- orthorhombic Ba₂MgP₂ in Cmc2₁, No. 36: r²SCAN volume 31 Å³/atom
- trigonal Hf₂Ni₁₂Si₇ in P3̄, No. 147: r²SCAN volume 12 Å³/atom
- orthorhombic MnCoB₂ in Pmc2₁, No. 26: r²SCAN volume 8 Å³/atom
- anhydrite (anhydrous calcium sulfate) in Cmcm, No. 63: r²SCAN volume 13 Å³/atom [observed: volume = 12.73 Å³/atom (diffraction)]
- rhombohedral NiPd₂Ag₂ in R3̄m, No. 166: r²SCAN volume 15 Å³/atom
- rhombohedral MgZn₃SeTe₃ in R3m, No. 160: r²SCAN volume 28 Å³/atom
- tetragonal Lu₄AsS₃ in I4/mmm, No. 139: r²SCAN volume 20 Å³/atom
- tetragonal V₅ZnAl₄ in P4/mmm, No. 123: r²SCAN volume 14 Å³/atom
- orthorhombic FeRuP₃ in Pmn2₁, No. 31: r²SCAN+rVV10 volume 13 Å³/atom
- Y3AgAl3 in C2/m: r²SCAN volume 24 Å³/atom
- orthorhombic Ba₂Sr₃Pd in Immm, No. 71, -0.8% equibiaxial strain in (001): HSE06 volume 51 Å³/atom
- tetragonal Na₃OsH₇ in P4₂/mnm, No. 136: r²SCAN volume 11 Å³/atom
- cubic MgHfPtZn in F4̄3m, No. 216, at 15 GPa: HSE06 volume 15 Å³/atom
- monoclinic CaMg₃Zn₃ in P2₁/m, No. 11: r²SCAN volume 21 Å³/atom
- trigonal Ce₃SbSe₂ in P3̄m1, No. 164: r²SCAN+rVV10 volume 29 Å³/atom
- monoclinic MgScPt in P2₁/m, No. 11: HISS+SOC volume 19 Å³/atom